## LaNiSb2 (P4/nmm, #129)
DFT (r2SCAN) results
volume per atom: 25 Å^3/atom

## BiInO3 (Pna21)
DFT (r2SCAN) results
volume per atom: 14 Å^3/atom
experiment: volume = 13.99 Å³/atom (diffraction)